With r²SCAN+rVV10, we obtain for CsInTe2 [C2/c] an atomic volume of 42.9 Å³ per atom. When it is measured, the volume is 42.56 Å³/atom (293 K, diffraction).
Calculations on hexagonal Hg3Ir2Sc3 [P-62m] with DFT (LDA) yield an atomic volume of 17.9 Å³ per atom.